DFT-r2SCAN gives BeSiO₃ (space group #57) a volumetric mass density of 2.70 g/cm^3, a formation energy with respect to competing phases of 25 meV atom⁻¹ and an atomization energy per atom of 6.39 eV per atom. DFT-r2SCAN predicts that NdOs₂B₂ (space group #70) (remark: 4f moments left out) has a magnetic moment of 0.00 μB per atom. phonons at Γ and the response to a field (r²SCAN+rVV10) gives Li2Ca2Se3 (space group R-3m) (temperature: 300, bands: hse06, carriers: holes, doping: 19) a DC dielectric constant specified in the AMSET settings of 9.5 and an effective POP energy of 36 meV. When unstrained Mg3Ir (P63/mmc) is measured, the volume is 18.43 Å³/atom (diffraction). DFT-PBEsol predicts that Mg₃Ir (space group #194) ((0001)-plane biaxial strain: +4.5%) has an atomic volume of 19.7 Å3/atom. linear response in PBEsol gives Ra₂ZnSi (space group #194) an EPC constant λ of 0.35. DFT-PBEsol predicts that K₄ZnAs₂ (space group #166) (under 1.5 GPa) has a me* of 0.24 m_0. DFT-r2SCAN gives Li₂MgPt₂Al₃ (space group #115) an atomic volume of 14.4 Å3/atom. DFT-PBEsol predicts that Y4BiAs3 (space group Pm-3m) (remark: doubtful: the k-mesh, or the interpolation on it, may be too coarse) has an isotropically averaged linear thermal expansion coefficient (TEC) at 300 K of 10.75 ×10⁻⁶ K⁻¹ and a Grüneisen γ(300 K) of 1.554. DFT-r2SCAN gives rock-salt NbC (space group Fm-3m) (+0.8% biaxial strain in the (001) plane) a ρλ perpendicular to the c-axis of 7.205 10⁻¹⁶ Ω m², an out-of-plane (c-axis) ρλ product of 7.233 10⁻¹⁶ Ω m², a ΔE vs. the undeformed cell of 3.031 meV atom⁻¹ and a mean biaxial stress (tension positive) of 5.331 GPa. Experiment gives unstrained CaF2 (Fm-3m) a volume of 13.59 Å³/atom (diffraction). PET-MAD-S 1.6 (machine-learned potential) gives alpha-calcium difluoride (+0.5% axial strain in the [001] direction) an atomic volume of 13.5 Å3/atom. DFT-r2SCAN predicts that TlBiCl₂F₂ (space group #166) has an atomic volume of 23.9 Å3/atom. DFT-r2SCAN predicts that a nanosheet of lead dibromide (bilayer, one layer rotated by 180°, Br directly above Pb) has an E_vac − E_VBM of 7.26 eV. DFT-HSE06 predicts that BiIrS (space group #29) has a calculated bandgap of 1.20 eV. r²SCAN+rVV10 predicts that Hg₂ZnF₄ (space group #15) has a formation energy per atom of -1.84 eV per atom. r²SCAN+rVV10 gives Bi4O7 (space group P212121) (no spin) a volumetric mass density of 9.43 g/cm^3 and an atomization energy per atom of 3.99 eV per atom. r²SCAN+rVV10 gives CsRbCuSb (space group #40) a volumetric mass density of 4.49 g/cm^3, a formation energy with respect to competing phases of 52 meV atom⁻¹ and an atomization energy per atom of 2.52 eV per atom. DFT-HSE06 predicts that Lu2AgAuO4 (space group P2/m) has a calculated lowest direct bandgap of 3.87 eV. PET-OMAD-S (machine-learned potential) predicts that half-Heusler LuAuSn has a G_VRH of 38.22 GPa, an E_VRH of 100.5 GPa, a stiffness matrix element C11 of 138.5 GPa, a stiffness matrix element C12 of 66.91 GPa, a stiffness matrix element C44 of 39.93 GPa and an isotropic Poisson ratio (VRH) of 0.315. DFT (LDA) gives ordered Cd₀.₂₅Hg₀.₇₅Te (space group #215) a ΔE_mix vs. F4̄3m CdTe and F4̄3m HgTe of 3.069 meV atom⁻¹. DFT-r2SCAN predicts that Ti₄Mn₆NiSi (space group #164) has a formation energy per atom of -0.27 eV per atom. GFN1-xTB (tight binding) gives CuPt-ordered GaP₀.₅As₀.₅ a frequency of the lowest Γ-point optical mode (negative values denote imaginary frequencies) of 58.87 cm⁻¹. r²SCAN+rVV10 predicts that CrClF (space group #59) has a volumetric mass density of 3.25 g/cm^3, a formation energy with respect to competing phases of 153 meV atom⁻¹ and an atomization energy per atom of 3.95 eV per atom. r²SCAN+rVV10 with independent particles and HSE06's gap, where absorption reaches 1 per μm gives ScGa2Cl4F (space group P4/mmm) an optical absorption edge taken at α = 1 μm⁻¹ of 3.50 eV. HSEsol predicts that LaYCl₃ (space group #12) has an atomic volume of 27.8 Å3/atom.